Simulation summary

Formula	Space group	System	Method	Remark	Static dielectric constant	measured
orthorhombic MgSiN₂	-	-	DFT-r2SCAN	-	8.3	static permittivity = 10 (powder)
triclinic IrSi₃As₂	P1, triclinic	-	DFT-r2SCAN	-	19.9	-
TeSO4	Cc	-	DFT-r2SCAN	-	16.5	-
Bi2CoPdO6	P21/c	-	r²SCAN+U and HSE06	-	35.6	-
scheelite-type KIO₄	-	-	HSEsol	-	5.8	static permittivity = 5.09 (scheelite structure, polycrystal, 298 K)
rhombohedral RbLaIn₂Cl₆	R3, rhombohedral	under biaxial strain of +0.8% in the (101̄0) plane	DFT-PBEsol	-	12.1	-
triclinic C₁₈H₁₆MnN₅O₄	P1̄, triclinic	-	r²SCAN+rVV10 and HSE06	-	5.0	-
trigonal Li₂ZrF₆	P3̄1m, trigonal	-	DFT-r2SCAN	-	9.1	-
trigonal RbLiMg₇Te₆Se₂	P3m1, trigonal	-	HSEsol	-	5.4	-
trigonal BiTeI	P3m1, trigonal	-	r²SCAN and r²SCAN+rVV10	-	25.7	-
Sr7Mn4O15	P21/c	-	r²SCAN+U and HSE06	-	18.1	-
cubic AgBi₅S₈	F4̄3m, cubic	-	r²SCAN and r²SCAN+rVV10	-	25.4	-
monoclinic MgCd₂SSe₂	Cm, monoclinic	-	DFT-PBEsol	doubtful	9.2	-
triclinic Cr₂Ti₂O₇	P1̄, triclinic	-	r²SCAN+U, with HSE06's ε∞	-	27.1	-
cubic Co₄B₆O₁₃	I4̄3m, cubic	-	r²SCAN+U and HSE06	-	7.0	-
orthorhombic MnVO₄	Imma, orthorhombic	-	r²SCAN+U and HSE06	-	36.6	-
rhombohedral TlTbS₂	R3̄m, rhombohedral	-	r²SCAN and r²SCAN+rVV10	-	21.9	-
AgPSe3F6	C2/m	-	r²SCAN and r²SCAN+rVV10	-	7.3	-
CsMg4P3	P4/mmm	-	DFT-r2SCAN	-	11.9	-
tetragonal NaLiIn₂O₄	I4̄, tetragonal	-	DFT-r2SCAN	-	7.2	-
hexagonal Na₆CoSe₄	P6₃mc, hexagonal	-	r²SCAN and HSE06	-	8.2	-
LiSr2(CN2)I3	Fd-3m	-	DFT-r2SCAN	-	11.0	-
B1 CaSe	-	-	PBE0	-	11.0	static permittivity = 7.8
orthorhombic Cd₂Zn₂S₃Se	Cmm2, orthorhombic	uniaxially strained by +3.6% along [010]	DFT-r2SCAN	-	9.5	-
tetragonal In₂IrO₆	P4₂/mnm, tetragonal	-	PBEsol+U	-	28.6	-
monoclinic CuAsO₂	C2, monoclinic	-	DFT-r2SCAN	-	8.1	-
NaCaAsO4	Pnma	-	DFT-r2SCAN	-	6.2	-
cubic MgBe₃Se₄	P4̄3m, cubic	-	DFT-PBEsol	-	8.2	-
tetragonal Hf₂ZrGeO₈	I4̄, tetragonal	-	r²SCAN+D3(BJ)	-	21.9	-
cubic BaSr₃F₈	Pm3̄m, cubic	-	DFT-r2SCAN	-	7.0	-
monoclinic CsIn₅S₈	C2/m, monoclinic	-	DFT-r2SCAN	-	22.8	-
monoclinic CaSF₆	C2, monoclinic	-	DFT-PBEsol	-	8.2	-